Calculated properties

r²SCANh gives Zn2GeSiN4 (P2_1) a calculated band-gap energy of 4.03 eV.

r²SCAN with HSE06 band edges predicts that Li_Mg in CuMg2AlSe4 (I-42m) has an acceptor ionization energy (0/−1) of 0.89 eV and an acceptor level (0/−1) below Ec of 1.82 eV.

DFT (r2SCAN) predicts that amorphous (In2O3)0.331(Al2O3)0.322(SnO2)0.347 (remark: a learned potential made the glass) has a zero-frequency dielectric constant of 13.104.

DFT (r2SCAN) predicts that Mg3IrAg2In3 (P-62m) has an iridium 5d occupation number per atom of 8.5, an occupied Ir 5d band centre relative to EF of -2.38 eV, a silver 4d occupation number per atom of 9.8, an occupied Ag 4d band centre relative to EF of -5.43 eV, an indium 5s occupation number per atom of 1.4 and an occupied In 5s band centre relative to EF of -5.78 eV.

DFT (r2SCAN) gives Cu2Zn(SO3)2·2H2O (P2_1/c) a cell volume per atom of 10.3 Å³/atom. Experiment gives it a volume of 10.44 Å³/atom (293 K, diffraction).

DFT-PBEsol predicts that delta-AuSn (-2.4% (0001) biaxial strain) has a lowest zone-center optical phonon frequency (negative if imaginary) of 62.90 cm-1.

DFT (LDA) gives Ti_i[0] in Ba2TiNbO6 (Fm-3m) (40 atoms per supercell, pure elements as reference) (remark: doubtful: it includes the strain energy of another functional's geometry) an energy of formation of 4.30 eV.

r²SCAN+rVV10 gives the CuBTe2(102) surface (I-42d) a surface energy γ of 0.57 J m⁻².

DFT (r2SCAN) gives La2RhIn8 (P4/mmm) an ωp of 4.52 eV, a Fermi-surface rms average of vF of 7.30 ×10⁵ m/s, an interconnect figure of merit ρλ of 18.3 ×10⁻¹⁶ Ω m², an ωp,min of 3.17 eV, a maximum plasma frequency of 5.06 eV and a best-axis ρλ of 14.9 ×10⁻¹⁶ Ω m².

PBEsol+DMFT predicts that BaSrNiSbO6 (F-43m) has a largest persistent d-electron local moment in the paramagnet of 0.653 Bohr magnetons, a highest instantaneous on-site magnetic moment of the d electrons of 1.384 Bohr magnetons and a mass enhancement factor of 2.384.

DFT-PBEsol predicts that RbCaSbCl6 (P312) has a me* of 1.21 m₀.

r²SCAN+rVV10 predicts that a lithium cobalt oxide (10-14) (R-3m)/indium phosphide (110) (F-43m) stack has a work of separation W_sep of 1.01 J m⁻², a shortest interatomic distance across the interface of 2.22 Å and an interfacial dipole of -0.152 eV.